{"formula": "pilsenite (Bi₄Te₃)", "sg": "R-3m, #166", "xc": "optB86b-vdW", "magnetization M [μ_B/atom]": 0.00}
{"formula": "La₆GaAl", "sg": "I4/mmm, #139", "xc": "DFT (r2SCAN)", "shear modulus G [GPa]": 16.8, "Young's modulus E [GPa]": 43.2, "Poisson's ratio σ": 0.29, "calculated density [g/cm3]": 5.84, "bulk modulus −V(∂P/∂V) [GPa]": 33.7, "universal elastic anisotropy (A_U)": 2.7}
{"formula": "CuInZrSe₃", "sg": "Cmcm, #63", "case": "p-type transport", "xc": "r2SCAN + spin-orbit coupling", "remark": "The undoped crystal's own electrons and holes change the coefficient by 10 μV/K or more up to 10¹⁹ per cm³ at 600 K and up to 10²⁰ at 900 K, and the second set's often at heavier doping and lower temperature too. Those values hang on the gap, and on giving electrons and holes the same relaxation time. r2SCAN usually makes a gap too narrow. HSE06 gives these bands a gap of 0.78 eV", "thermoelectric power (TEP) at 900 K with doping of 1e+18 per cubic centimetre [μV K⁻¹]": 0, "thermoelectric power (TEP) at 900 K with doping of 1e+19 per cubic centimetre [μV K⁻¹]": 123, "thermoelectric power (TEP) at 900 K with doping of 1e+20 per cubic centimetre [μV K⁻¹]": 267, "thermoelectric power (TEP) at 900 K with doping of 1e+21 per cubic centimetre [μV K⁻¹]": 115}
{"formula": "NiRhTeO6", "sg": "P42nm", "case": "at 300 K", "xc": "r2SCAN+U", "ω at 50% κ_ph accumulation [cm⁻¹]": 99, "ω at 90% κ_ph accumulation [cm⁻¹]": 183}
{"formula": "BaY₂ZnO₅", "sg": "Pnma, #62", "xc": "DFT (r2SCAN)", "magnetization M [μ_B/atom]": 0.00}
{"formula": "LaPtCuGa₂", "sg": "P4/nmm, #129", "xc": "DFT (r2SCAN)", "width of the hyperbolic region [eV]": 0.00, "⟨ε_2^inter⟩ (800–2500 nm)": 38}
{"formula": "NaMoTeO6", "sg": "P-31c", "xc": "hybrid DFT (HSE06)", "largest sphere-integrated Mo moment magnitude [μ_B]": 0.49}
{"formula": "Ni3Sb4O6F6", "sg": "I-43m", "case": "neutral F vacancy, F-rich", "xc": "r2SCAN+U", "change in total magnetic moment [μ_B]": 1}
{"formula": "TiPdNiSi", "sg": "F-43m", "xc": "AM05", "formation energy from the elements [eV atom⁻¹]": -0.64}
{"formula": "quartz (SiO₂)", "sg": "P3₂21, #154", "case": "at 3 GPa", "measured": "SiO2 (P3221) at ambient pressure: volume 12.56 Å³/atom (298 K, diffraction)", "xc": "DFT (r2SCAN)", "average volume per atom [Å³/atom]": 11.8}
{"formula": "Zr₂Zn₃", "sg": "Cmcm, #63", "xc": "DFT (r2SCAN)", "formation energy from the elements [eV atom⁻¹]": -0.31}
{"formula": "WMo3N4", "sg": "P3m1", "xc": "PET-OMat-S (machine-learned potential)", "G_Hill [GPa]": 58.75, "VRH Young's modulus [GPa]": 164.2, "stiffness matrix element C11 [GPa]": 309.6, "stiffness matrix element C12 [GPa]": 206.8, "stiffness matrix element C13 [GPa]": 223.6, "stiffness matrix element C33 [GPa]": 597.8}
{"formula": "Ce₃Au₃Bi₄", "sg": "I-43d, #220", "case": "at 300 K", "xc": "r2SCAN+rVV10", "isotopically pure κ_ph [W m⁻¹ K⁻¹]": 1.4, "C_V per unit volume [MJ/(m³ K)]": 1.51, "anharmonic phonon line width in % of frequency (heat-capacity-weighted average)": 1.7, "size of cubic forces relative to harmonic forces in per cent for classical thermal motion": 20}
{"formula": "K3TeCl", "sg": "P21/m", "xc": "r2SCAN+rVV10 shifted to the HSE06 gap", "refractive index n (λ → ∞)": 1.79, "electronic part of the relative permittivity (ε_el)": 3.22, "index of refraction n for 589 nm light": 1.90, "Δn (long-wavelength limit)": 0.046, "Δn(589 nm)": 0.070, "direct-transition absorption onset at α = 1 × 10⁴ cm⁻¹ [eV]": 2.58}
{"formula": "AlWO4", "sg": "C2/m", "xc": "r2SCAN+U", "magnetization M [μ_B/atom]": 0.00}
{"formula": "Bi2CdS4", "sg": "C2/m", "case": "on the r2SCAN+rVV10 structure", "xc": "PBE0", "calculated energy band gap [eV]": 2.60}
{"formula": "LiTaRuSi", "sg": "F-43m, #216", "xc": "DFT (r2SCAN)", "average volume per atom [Å³/atom]": 13.6}
{"formula": "cubic Cs₂AgBiI₆", "xc": "r2SCAN shifted to the HSE06 gap + spin-orbit coupling", "absorption coefficient at 589 nm from direct transitions [per μm]": 22, "ideal PCE at 0.5 μm absorber thickness (direct transitions only) [%]": 13.5}
{"formula": "RhVO₄", "sg": "Pnc2, #30", "xc": "r2SCAN shifted to the HSE06 gap", "calculated offset of the absorption onset above the band gap [eV]": 0.44, "direct-transition absorption onset at α = 10 × 10⁴ cm⁻¹ [eV]": 1.90, "absorption coefficient at 589 nm from direct transitions [per μm]": 23, "ideal PCE at 0.5 μm absorber thickness (direct transitions only) [%]": 19.2}
{"formula": "InGeS3", "case": "sheet", "xc": "DFT (PBEsol)", "E_vac − E_CBM [eV]": 4.78}
{"formula": "Ru₂HfGe₂", "sg": "I4/mmm, #139", "xc": "PBEsol+DMFT", "largest local d moment surviving at long times in the paramagnet [μ_B]": 0.039, "largest instantaneous d-shell magnetic moment [μ_B]": 1.440, "quasiparticle mass enhancement factor m*/m_b": 1.077}
{"formula": "LiY₃Te₄", "sg": "R-3m, #166", "case": "(0001) surface plane", "xc": "r2SCAN+rVV10", "vacuum work function [eV]": 3.02}
{"formula": "ScPd₂Cu₂", "sg": "C2/m, #12", "xc": "DFT (r2SCAN)", "unscreened Drude ħω_p [eV]": 5.13, "minimum principal-axis bare plasma energy ħω_p,min [eV]": 4.78, "energy of the lowest-lying plasmon [eV]": 9.32, "solar-weighted absorptance of an optically thick sample [%]": 42, "luminous transmittance T_lum for a 10 nm thin film [%]": 25, "width of the hyperbolic region [eV]": 0.00}
{"formula": "Ba₂LaWO₆", "sg": "C2/m, #12", "xc": "r2SCAN+U", "formation energy from the elements [eV atom⁻¹]": -3.06}
{"formula": "Pt₃Cd₂", "sg": "C2/m, #12", "xc": "optB88-vdW", "mean density of states in a window of roughly ±0.4 eV centred on E_F [states/eV per atom]": 0.584}
{"formula": "α-As₂Te₃", "case": "Se_As, site 4i at 0.12 0 0.44", "xc": "r2SCAN+rVV10 with HSE06 band edges", "remark": "further charges may be stable", "ε(+/-) − E_v [eV]": 0.46, "E_c − ε(+/-) [eV]": 0.30}
{"formula": "Bi₂O₃-PbO-ZnO glass (35 mol% PbO and 19 mol% ZnO, balance Bi₂O₃)", "xc": "r2SCAN+rVV10", "remark": "a learned potential made the glass; the cells have voids", "mass density (ρ) [g/cm3]": 8.03}
{"formula": "ScSn", "sg": "Pnma, #62", "xc": "DFT (r2SCAN)", "CIE L*": 73, "a* coordinate in CIELAB color space": 2, "CIELAB yellow-blue coordinate b*": 1, "chroma C*": 2}
{"formula": "BiRu₂O₆", "sg": "P-31m, #162", "xc": "DFT (r2SCAN)", "number of electrons in occupied 6s states per Bi atom": 1.8, "occupied Bi 6s band centre relative to the VBM [eV]": -9.23, "number of electrons in occupied 6p states per Bi atom": 1.2, "occupied Bi 6p band centre relative to the VBM [eV]": -5.18, "number of electrons in occupied 4d states per Ru atom": 5.8, "occupied Ru 4d band centre relative to the VBM [eV]": -4.08}
{"formula": "CsNbO₃", "sg": "P2₁/c, #14", "xc": "DFT (r2SCAN)", "static dielectric constant κ": 12.6}
{"formula": "wurtz-kesterite Ag₂ZnSiS₄", "case": "Ag_Zn", "xc": "DD-RSH-CAM", "remark": "further charges may be stable", "ε(+/0) − E_v [eV]": 0.33, "donor ionization energy (+/0) [eV]": 3.21, "acceptor ionization energy (0/-) [eV]": 0.79, "E_c − ε(0/-) [eV]": 2.75}
{"formula": "CoPt2Ni", "sg": "R-3m", "case": "(11-20) surface, 4.0 Å film", "xc": "DFT (r2SCAN)", "magnetization M [μ_B/atom]": 1.03}